Within r2SCAN+rVV10, cesium strontium ruthenium chloride (CsSrRuCl₆) (P312, no. 149) is found to have a net magnetic moment μ of 0.0 μ_B/atom. Mg₃H₂O₂ (R3̄m, no. 166) was studied in r2SCAN+rVV10, where its net magnetic moment μ equals 0.0 μ_B/atom. The (112̄0) surface plane of palladium nickel fluoride (PdNiF₆) (R3̄, no. 148) (thickness t = 12.3 Å) was studied in HSE06, where its net magnetic moment μ equals 0.2 μ_B/atom. Within HISS, CrAu5 (C2/m) (remark: not the ground state) is found to have a net magnetic moment μ of 0.8 μ_B/atom. chromium platinum nitride (Cr₂PtN) (Pmmn, no. 59) was studied in r²SCAN, where its net magnetic moment μ equals 0.0 μ_B/atom. the Co-Ni-Ir compound CoNi₂Ir (Pmm2, no. 25) was studied in r²SCAN, where its net magnetic moment μ equals 1.1 μ_B/atom. the Co-Fe compound CoFe (Pnma, no. 62) (constrained to the CoRh lattice) was studied in HSE06, where its net magnetic moment μ equals 2.5 μ_B/atom. When unstrained Fe0.5Co0.5 (Pm-3m) is measured, the saturation moment per atom is 2.42 μB (magnetization). Heusler Ir2MnAl (Fm-3m) was studied in r²SCAN, where its net magnetic moment μ equals 0.0 μ_B/atom. Si₂O₃Se (C2, no. 5) was studied in r2SCAN+rVV10, where its net magnetic moment μ equals 0.0 μ_B/atom. Within r²SCAN, Hf4CN3 (I4/mmm) is found to have a net magnetic moment μ of 0.0 μ_B/atom. Within r2SCAN+rVV10, yttrium germanide (Y₅Ge₆) (Cmmm, no. 65) is found to have a net magnetic moment μ of 0.0 μ_B/atom. RhTiS3 (P3) was studied in r2SCAN+rVV10 (remark: the magnetic order is undecided), where its net magnetic moment μ equals 0.0 μ_B/atom. RaPo (Fm3̄m, no. 225) was studied in r²SCAN, where its net magnetic moment μ equals 0.0 μ_B/atom. Within r2SCAN+rVV10, silver rhodium bromide (Ag₅RhBr₁₂) (C2/m, no. 12) is found to have a net magnetic moment μ of 0.2 μ_B/atom. Within r²SCAN, CeRh2As2 (P4/nmm) is found to have a net magnetic moment μ of 0.1 μ_B/atom. potassium chromium oxide (K₄Cr₂O₇) (C2, no. 5) was studied in r2SCAN+U, where its net magnetic moment μ equals 0.2 μ_B/atom. BeAg₂SiS₄ (I4̄, no. 82) was studied in r2SCAN+rVV10, where its net magnetic moment μ equals 0.0 μ_B/atom. vanadium tin oxide (VSnO₂) (R3̄m, no. 166) was studied in r2SCAN+rVV10, where its net magnetic moment μ equals 0.5 μ_B/atom. TiSr₆Si₅O₁₈ (C2, no. 5) was studied in r2SCAN+rVV10, where its net magnetic moment μ equals 0.0 μ_B/atom. Co4Ni4Pt (I4/mmm) was studied in r²SCAN, where its net magnetic moment μ equals 1.2 μ_B/atom. Within LAK, titanium chromium nitride (Ti₂CrN₃) (I4/mmm, no. 139) (-1.5% isotropic strain within the (001) plane) is found to have a net magnetic moment μ of 0.3 μ_B/atom. Within rSCAN, the V-Pd-Pt compound VPd₂Pt (P4/mmm, no. 123) (-2.4% biaxial strain in (100), no Poisson relaxation) is found to have a net magnetic moment μ of 0.3 μ_B/atom. Mn₂GeCl₆ (C2/m, no. 12) was studied in r2SCAN+U+rVV10, where its net magnetic moment μ equals 0.0 μ_B/atom. the V-Au compound VAu₂ (Cmcm, no. 63) was studied in r2SCAN+D3 (remark: in its own antiferromagnetic order), where its net magnetic moment μ equals 0.0 μ_B/atom.